First-principles data

compound  symmetry  expt.  method  remark  result
a-Al2O3–crystalline IrRu interface  -  -  r²SCAN  a learned potential made the glass  work function of the parted electrode 5.312 eV; unrelaxed work of separation 1.388 J/m²
scheelite-type CaMoO4  I41/a  band gap = 4.76 eV (single crystal, optical absorption edge)  DD-RSH-CAM  -  calculated widest gap near the Fermi level 6.722 eV; calculated gap between filled and empty levels 6.722 eV
AuF4Sc  P4/mmm  -  r²SCAN  -  calculated smallest direct gap 1.417 eV
GeSe4Ti  Cmc2_1  -  r²SCAN+rVV10 and r²SCAN  -  elastic constant (C11) 126 GPa; elastic constant (C12) 15.5 GPa; elastic constant (C13) 16.6 GPa; elastic constant (C22) 32.2 GPa; elastic constant (C23) 16.2 GPa; elastic constant (C33) 85.9 GPa